Calculated properties

WNb in Pm-3m; PW91; volume 17.1 Å³ per atom
rock-salt LiBr in Fm-3m; DFT-LDA; shear modulus (Hill average) 22.02 GPa; Young's modulus (Hill average) 54.20 GPa; elastic constant C11 62.64 GPa; elastic constant C12 18.96 GPa; elastic constant C44 22.15 GPa; Poisson's ratio (Hill average) 0.231 [experiment: shear modulus = 14.7 GPa (rock salt, 300 K, Hill average of single-crystal elastic constants, ultrasonic pulse), Young's modulus = 37.67 GPa (NaCl structure, polycrystal, 298 K, Voigt-Reuss-Hill average of single-crystal constants, from single-crystal elastic constants), C11 = 39.4 GPa (single crystal, 298 K), C12 = 18.8 GPa (rock salt, single crystal), C44 = 19.3 GPa (NaCl structure, single crystal, 298 K, adiabatic, ultrasonic), Poisson's ratio = 0.256 (298 K, isotropic value quoted from compiled elastic data)]
CaCN2 in Pnnm; a learned potential, Reuss's bound at 300 K, on a structure that the potential relaxed and DFT didn't; Reuss bulk modulus at 300 K by a learned potential 68.1 GPa
NaSbSe₂ in C2/c; HSE06 hybrid DFT; computed least direct gap 1.15 eV [experiment: NaSbSe2 (Fm-3m): band gap = 1.3 eV (298 K, approximate)]
Ru₅B₇ in P6̄m2; r2SCAN meta-GGA; density 8.49 g/cm³; energy above competing phases 2 meV/atom; cohesive energy 6.59 eV/atom; states at Fermi level 0.20 per eV per atom
Ti₄Mo₂ZnGe in P4/mmm; r2SCAN meta-GGA; density 7.02 g/cm³; energy above competing phases 75 meV/atom; cohesive energy 4.72 eV/atom; states at Fermi level 0.52 per eV per atom
B19 MoRh; anisotropic Eliashberg theory in PBEsol; superconducting temperature by anisotropic Eliashberg theory 2.1 K [experiment: MoRh (phase not stated): superconducting temperature = 1.97 K]
KVF3 in Pm-3m, on the lattice of KMgF3; PBE+U; net magnetic moment 0.60 μB per atom
ThAu₂ in P6/mmm, at 6 GPa; GGA-PBEsol; volume 20.9 Å³ per atom [experiment: ThAu2 (P6/mmm) at ambient pressure: volume = 22.25 Å³/atom (diffraction)]
WC-type TaAs; r2SCAN meta-GGA; volume 17.4 Å³ per atom
CsGeBrCl2 in Pna21; HSE06 hybrid DFT; computed band gap 4.00 eV
CaCo₂MnO₆ in P6₃/m; r2SCAN meta-GGA; density 4.54 g/cm³; energy above competing phases -27 meV/atom; cohesive energy 5.19 eV/atom
AgSnTeI in P3m1; HSE06 hybrid DFT; computed least direct gap 1.51 eV
antifluorite Rb₂S in Fm3̄m, at 8 GPa; r2SCAN meta-GGA; volume 30.3 Å³ per atom [experiment: Rb2S (Fm-3m) at ambient pressure: volume = 37.31 Å³/atom (diffraction)]
Ag₂In₂GeS₆ in Cc, gap: G0W0, wavelength: 589, thickness: 500; r²SCAN+rVV10; computed Kane energy of the transition across the least direct gap 0.10 eV
3R-CaSi2 in R-3m, -2.4% uniaxial strain along [1-100]; PET-OMat-S (machine-learned potential); energy relative to the unstrained cell 4.410 meV/atom; uniaxial stress, positive in tension -2.604 GPa
BAlN2 in R3m; GGA-PBEsol; elastic Debye temperature 1070 K
Nb2AlC MAX phase in P63/mmc, on the lattice of Nb2GaC; GGA-PBEsol; density of states within about 0.2 eV of the Fermi level 0.398 states/eV per atom
Ta₄MoWCo₂ in P4/mmm, superlattice period 1 + 1; PET-OMat-S (machine-learned potential); formation energy -0.10 eV per atom
CaSc₂I₆ in P312; r²SCAN+rVV10; density 4.51 g/cm³; cohesive energy 3.60 eV/atom
MnCrTe2I in Pnma; r²SCAN+rVV10; density 5.86 g/cm³; energy above competing phases 35 meV/atom; cohesive energy 3.29 eV/atom
P in Pm-3m; GGA-PBE; formation energy 0.09 eV per atom [experiment: P (red): formation enthalpy = -17.6 kJ/mol (298.15 K)]
B2 ZrRu in Pm3̄m, biaxially strained by +1.5% in the (001) plane; PET-MAD-S 1.6 (machine-learned potential); energy relative to the unstrained cell 8.436 meV/atom; mean in-plane stress, positive in tension 5.116 GPa
TaNbSe in P4/nmm; r²SCAN+rVV10; formation energy -0.62 eV per atom